We ran GGA-PBEsol on ordered Cd0.5Hg0.5Se [#115] and found that its arithmetic mean of the Voigt and Reuss shear moduli is 14.59 GPa, its aggregate Young's modulus Y (VRH) is 40.01 GPa, its elastic stiffness constant C11 is 76.49 GPa, its elastic stiffness constant C12 is 32.86 GPa, its elastic stiffness constant C13 is 46.33 GPa and its elastic stiffness constant C33 is 62.04 GPa. When AlBNP [#156] is calculated with GGA-PBEsol, the arithmetic mean of the Voigt and Reuss shear moduli is 114.8 GPa, the aggregate Young's modulus Y (VRH) is 281.5 GPa, the elastic stiffness constant C11 is 368.6 GPa, the elastic stiffness constant C12 is 85.00 GPa and the elastic stiffness constant C13 is 60.33 GPa. We ran LDA on α-MoTe2 (under 1 GPa pressure) and found that its arithmetic mean of the Voigt and Reuss shear moduli is 37.89 GPa, its aggregate Young's modulus Y (VRH) is 91.94 GPa, its elastic stiffness constant C11 is 145.0 GPa, its elastic stiffness constant C12 is 39.96 GPa and its elastic stiffness constant C13 is 20.13 GPa. When AlInO3 [#155] is calculated with MACE-MPA-0+D3(BJ) (machine-learned potential), the arithmetic mean of the Voigt and Reuss shear moduli is 89.66 GPa, the aggregate Young's modulus Y (VRH) is 233.1 GPa, the elastic stiffness constant C11 is 345.8 GPa, the elastic stiffness constant C12 is 163.9 GPa, the elastic stiffness constant C13 is 116.6 GPa and the elastic stiffness constant C33 is 283.3 GPa. We ran MACE-MPA-0 (machine-learned potential) on TiTaB2 [P4/mmm] (on the lattice of TiTaC2) and found that its arithmetic mean of the Voigt and Reuss shear moduli is 174.1 GPa, its aggregate Young's modulus Y (VRH) is 456.2 GPa, its elastic stiffness constant C11 is 622.3 GPa, its elastic stiffness constant C12 is 394.7 GPa, its elastic stiffness constant C13 is 182.5 GPa and its elastic stiffness constant C33 is 841.0 GPa. When ZnTe [F-43m] is calculated with GGA-PBE, the arithmetic mean of the Voigt and Reuss shear moduli is 22.45 GPa, the aggregate Young's modulus Y (VRH) is 57.43 GPa, the elastic stiffness constant C11 is 63.14 GPa, the elastic stiffness constant C12 is 33.40 GPa, the elastic stiffness constant C44 is 29.59 GPa and the ν_H is 0.279. When it is measured, the shear modulus is 23.5 GPa, the Young's modulus is 61 GPa (literature aggregate value), the C11 is 72.2 GPa (cubic), the C12 is 40.9 GPa (cubic), the C44 is 31.2 GPa (300 K) and the Poisson's ratio is 0.31. We ran GGA-PBE on antifluorite Li2S [Fm-3m] and found that its arithmetic mean of the Voigt and Reuss shear moduli is 33.06 GPa, its aggregate Young's modulus Y (VRH) is 78.04 GPa, its elastic stiffness constant C11 is 84.19 GPa, its elastic stiffness constant C12 is 18.89 GPa and its elastic stiffness constant C44 is 33.34 GPa. We ran GGA-PBEsol on antifluorite Na2Se [Fm-3m] and found that its arithmetic mean of the Voigt and Reuss shear moduli is 15.23 GPa, its aggregate Young's modulus Y (VRH) is 38.00 GPa, its elastic stiffness constant C11 is 45.75 GPa, its elastic stiffness constant C12 is 14.83 GPa and its elastic stiffness constant C44 is 15.07 GPa. When Al2WHf3C2 [#156] is calculated with PET-MAD-S 1.6 (machine-learned potential), the arithmetic mean of the Voigt and Reuss shear moduli is 116.1 GPa, the aggregate Young's modulus Y (VRH) is 276.4 GPa, the elastic stiffness constant C11 is 297.8 GPa, the elastic stiffness constant C12 is 62.97 GPa, the elastic stiffness constant C13 is 85.52 GPa and the elastic stiffness constant C33 is 274.0 GPa. When ordered Ta0.75Nb0.25P [#5] is calculated with GGA-PBE, the arithmetic mean of the Voigt and Reuss shear moduli is 122.8 GPa, the aggregate Young's modulus Y (VRH) is 306.2 GPa, the maximum phonon frequency at Γ (simulation cell) is 406.8 cm⁻¹, the mixing energy relative to NbP and TaP in the I41md structure is -1.383 meV/atom, the ν_H is 0.247 and the longitudinal sound velocity v_l (polycrystalline) is 6.078 km/s. We ran SevenNet-0 (machine-learned potential) on In2AlN2P [#119] (remark: doubtful: it relaxed to a cell whose proportions differ from the given one's by over 8%) and found that its arithmetic mean of the Voigt and Reuss shear moduli is 14.62 GPa, its aggregate Young's modulus Y (VRH) is 41.74 GPa, its elastic stiffness constant C11 is 139.3 GPa, its elastic stiffness constant C12 is 52.39 GPa, its elastic stiffness constant C13 is 88.98 GPa and its elastic stiffness constant C33 is 135.5 GPa. We ran GGA-PBEsol on rock-salt CaTe [#225] ((001) plane strained biaxially by +1%) and found that its arithmetic mean of the Voigt and Reuss shear moduli is 24.64 GPa, its aggregate Young's modulus Y (VRH) is 60.73 GPa, its strain energy E_s is 1.909 meV/atom, its average of the two in-plane principal stresses (tension taken as positive) is 0.977 GPa and its ν_H is 0.233. We ran SevenNet-l3i5 (machine-learned potential) on NbWC [#160] and found that its arithmetic mean of the Voigt and Reuss shear moduli is 61.00 GPa, its aggregate Young's modulus Y (VRH) is 166.7 GPa, its elastic stiffness constant C11 is 277.0 GPa, its elastic stiffness constant C12 is 160.1 GPa, its elastic stiffness constant C13 is 171.5 GPa and its elastic stiffness constant C33 is 319.9 GPa. When ordered Ge0.75Si0.25 [#115] ((001) plane strained biaxially by +3%) is calculated with GGA-PBEsol, the arithmetic mean of the Voigt and Reuss shear moduli is 48.75 GPa, the aggregate Young's modulus Y (VRH) is 115.9 GPa, the elastic stiffness constant C11 is 127.9 GPa, the elastic stiffness constant C12 is 17.12 GPa, the elastic stiffness constant C13 is 41.89 GPa and the elastic stiffness constant C33 is 100.6 GPa. When GaBaGeH [#156] is calculated with PET-OMAD-S (machine-learned potential), the arithmetic mean of the Voigt and Reuss shear moduli is 30.54 GPa, the aggregate Young's modulus Y (VRH) is 74.86 GPa, the elastic stiffness constant C11 is 104.5 GPa, the elastic stiffness constant C12 is 28.18 GPa, the elastic stiffness constant C13 is 26.23 GPa and the elastic stiffness constant C33 is 56.67 GPa. When trigonal Bi2Mg3 is calculated with PET-OMAD-S (machine-learned potential), the arithmetic mean of the Voigt and Reuss shear moduli is 16.32 GPa, the aggregate Young's modulus Y (VRH) is 42.95 GPa, the elastic stiffness constant C11 is 63.65 GPa, the elastic stiffness constant C12 is 33.36 GPa, the elastic stiffness constant C13 is 23.52 GPa and the elastic stiffness constant C33 is 62.35 GPa. Experimentally, Bi2Mg3 (P-3m1) has a shear modulus of 13.4 GPa (resonant ultrasound spectroscopy) and a Young's modulus of 36 GPa (by resonant ultrasound spectroscopy). When Ir6VNb [#225] is calculated with PET-OMAD-S (machine-learned potential), the arithmetic mean of the Voigt and Reuss shear moduli is 202.3 GPa, the aggregate Young's modulus Y (VRH) is 500.7 GPa, the maximum phonon frequency at Γ (simulation cell) is 204.6 cm⁻¹, the mixing energy relative to NbIr3 and VIr3 in the Pm-3m structure is 17.04 meV/atom, the ν_H is 0.237 and the longitudinal sound velocity v_l (polycrystalline) is 5.555 km/s. When BN [P-6m2] is calculated with rev-vdW-DF2, the arithmetic mean of the Voigt and Reuss shear moduli is 95.91 GPa, the aggregate Young's modulus Y (VRH) is 233.8 GPa, the elastic stiffness constant C11 is 883.0 GPa, the elastic stiffness constant C12 is 195.4 GPa and the elastic stiffness constant C13 is -0.61 GPa. Measurements on BN (cubic, F-43m) find a shear modulus of 405 GPa (polycrystal, 298 K). Measurements on BN (hexagonal, P63/mmc) find a Young's modulus of 33.8 GPa (ceramic, 298 K, hot-pressed, perpendicular to pressing direction). When zinc-blende ZrC [F-43m] is calculated with PET-MAD-S 1.6 (machine-learned potential), the arithmetic mean of the Voigt and Reuss shear moduli is 49.65 GPa, the aggregate Young's modulus Y (VRH) is 134.3 GPa, the elastic stiffness constant C11 is 194.4 GPa, the elastic stiffness constant C12 is 130.2 GPa and the elastic stiffness constant C44 is 66.56 GPa. As measured, ZrC (Fm-3m) has a shear modulus of 172 GPa (single crystal, 298 K, carbon-deficient, C/Zr 0.94-0.89). As measured, ZrC (cubic, Fm-3m) has a Young's modulus of 407 GPa (polycrystal, 293 K). When B1 PbSe (under 8 GPa pressure) is calculated with GGA-PBE, the arithmetic mean of the Voigt and Reuss shear moduli is 34.18 GPa, the aggregate Young's modulus Y (VRH) is 89.78 GPa, the elastic stiffness constant C11 is 203.9 GPa, the elastic stiffness constant C12 is 18.38 GPa, the elastic stiffness constant C44 is 14.84 GPa and the ν_H is 0.314. Experiment gives PbSe (Fm-3m) at ambient pressure a shear modulus of 26.2 GPa (isotropic average of measured elastic constants), a C11 of 123.7 GPa (300 K) and a C12 of 19.3 GPa (300 K). Experiment gives PbSe (rock salt, Fm-3m) at ambient pressure a Young's modulus of 65.2 GPa (ultrasonic sound velocity), a C44 of 15.9 GPa (298 K) and a Poisson's ratio of 0.29 (ultrasonic sound velocity). We ran PET-OMAD-S (machine-learned potential) on Al3GaSb4 [P-43m] and found that its arithmetic mean of the Voigt and Reuss shear moduli is 28.60 GPa, its aggregate Young's modulus Y (VRH) is 71.37 GPa, its maximum phonon frequency at Γ (simulation cell) is 327.7 cm⁻¹, its mixing energy relative to GaSb and AlSb in the F-43m structure is 2.940 meV/atom, its ν_H is 0.248 and its Vickers hardness (empirical model) is 4.319 GPa. We ran PET-OMat-S (machine-learned potential) on Cd4Mg2S5Se [#156] and found that its arithmetic mean of the Voigt and Reuss shear moduli is 17.24 GPa, its aggregate Young's modulus Y (VRH) is 46.55 GPa, its elastic stiffness constant C11 is 75.62 GPa, its elastic stiffness constant C12 is 42.73 GPa, its elastic stiffness constant C13 is 36.88 GPa and its elastic stiffness constant C33 is 82.30 GPa. We ran PET-OMat-S (machine-learned potential) on NiZrH2 [#65] and found that its arithmetic mean of the Voigt and Reuss shear moduli is 51.58 GPa, its aggregate Young's modulus Y (VRH) is 138.1 GPa, its ν_H is 0.339, its longitudinal sound velocity v_l (polycrystalline) is 5.477 km/s, its transverse elastic wave velocity in the polycrystal is 2.705 km/s and its Debye temperature Θ_D from the average sound velocity is 435.5 K. We ran GGA-PBEsol on wurtzite InP [P63mc] and found that its arithmetic mean of the Voigt and Reuss shear moduli is 31.57 GPa, its aggregate Young's modulus Y (VRH) is 81.75 GPa, its elastic stiffness constant C11 is 111.6 GPa, its elastic stiffness constant C12 is 48.48 GPa and its elastic stiffness constant C13 is 36.93 GPa. Experiment gives InP (F-43m) a shear modulus of 34 GPa and a Young's modulus of 86 GPa.